Calculated properties

With SOGGA11, we obtain for V2Nb2S5Se3 in Pm (alternating spin-up and spin-down (001) planes) (remark: doubtful: it includes the strain energy of another functional's geometry) an energy relative to the ferromagnetic start of -1.61 meV per V atom.

Calculations on BeGaAlTe4 in I-4 with GW (G₀W₀@PBEsol) yield a calculated band gap of 1.81 eV.

Calculations on CO2 (carbon dioxide) in P42/mnm (at 4 gigapascals) with HSE06+D3 yield a lowest optical phonon at the zone centre (negative if imaginary) of 134.1 cm⁻¹.

With r²SCAN+rVV10 with HSE06 band edges, we obtain for the H interstitial in chalcopyrite MgSnSb2 (remark: further charges may be stable) a transition level above valence band (+1/-1) of 0.64 eV and a transition level below conduction band (+1/-1) of 0.39 eV.

With r2SCAN, we obtain for Pd3AgBi in P21/m a mean interband ε2 from 800 to 2500 nm of 38.

Calculations on Ba4GaNbO8 in P21/c with r²SCAN + spin-orbit coupling yield a valence spin splitting of 0.00 meV, a valence spin splitting coefficient α of 0.00 eV Å, a conduction spin splitting of 0.00 meV and a conduction spin splitting coefficient α of 0.00 eV Å.

With PBEsol, we obtain for Ti3Sn in Pmmn a volume of 17.3 Å³/atom.

With SevenNet-l3i5 (machine-learned potential), we obtain for Sc2TiN3 in I4/mmm (remark: without LO-TO splitting) a top optical phonon of 593 cm-1.

With SOGGA11-X, we obtain for KIrS2 in R3m a lowest optical phonon at the zone centre (negative if imaginary) of 105.9 cm⁻¹.

With r²SCAN+rVV10, we obtain for C4H16In2N2S7Sb2 in C2/c a quadrupole coupling size (In) of 71.9 MHz, a highest NQR line (In) of 11.0 MHz, a field gradient Vzz (Sb) of -26.1 ×10²¹ V/m², a field gradient's asymmetry (Sb) of 0.04, a quadrupole coupling size (Sb) of 342 MHz and a highest NQR line (Sb) of 103 MHz.

Calculations on La2MgTiO6 (lanthanum magnesium titanate) in P21/c with r2SCAN yield a rms displacement at 298 K (La, a) of 0.073 Å, a rms displacement at 298 K (La, b) of 0.077 Å, a rms displacement at 298 K (La, c) of 0.073 Å, a rms displacement at 298 K (Mg, a) of 0.066 Å, a rms displacement at 298 K (Mg, b) of 0.066 Å and a rms displacement at 298 K (Mg, c) of 0.067 Å.

With HSE06, we obtain for Y2ZrP3 in P-3m1 a density of states within about 0.2 eV of the Fermi level of 0.219 states/eV per atom.

Calculations on rutile ferrous fluoride with vdW-DF2 yield a spin moment of Fe of 3.32 μB. As measured, it has an ordered moment of 3.93 μB (rutile, single crystal, for Fe, high-energy nonresonant magnetic x-ray diffraction).

Calculations on the complex formed by Al-site Si and Al-site B in w-aluminum nitride with HSE06 yield a binding energy (positive if they attract) (B_Al(+1) + Si_Al(+1) → B_Al–Si_Al(+2)) of -0.38 eV, a binding energy (positive if they attract) (B_Al(0) + Si_Al(+1) → B_Al–Si_Al(+1)) of 0.00 eV, a binding energy (positive if they attract) (B_Al(0) + Si_Al(+1) + e⁻ → B_Al–Si_Al(0)) of 0.64 eV and a binding energy (positive if they attract) (B_Al(0) + Si_Al(-1) → B_Al–Si_Al(-1)) of 0.97 eV.

Calculations on Ca2NH in Fd-3m with r2SCAN yield a density of 2.48 g/cm³, an energy above competing phases of -44 meV/atom and a cohesive energy of 3.77 eV/atom.

With r²SCAN+rVV10, we obtain for Pm-3m CsBr(110) on Fm-3m Na2Te(110) a work of separation of 0.249 J/m², a shortest distance across of 2.96 Å and an interface dipole of -0.960 eV.